Calculated properties

NbMo3S7Se (P3m1), neutral S-on-Mo antisite (site 1 of 3), 36-atom cell, from the pure elements / PBE (remark: doubtful: it includes the strain energy of another functional's geometry) / formation energy 6.40 eV
beta-LiAsSe2 / PBE / calculated band-gap energy 0.68 eV; vs experiment: band gap 1.11 eV (powder)
Ga3Pt2 (P-3m1, trigonal), in the unit cell of Ni2Ga3 / PBEsol / mean nearest-neighbour distance 2.355 angstrom / mean Pt-site bond distance (CN = 11) 2.552 angstrom
SnRbAs (P63mc, hexagonal) / r²SCAN+D3(BJ) (remark: doubtful: it includes the strain energy of another functional's geometry) / ΔE_f -0.49 eV atom⁻¹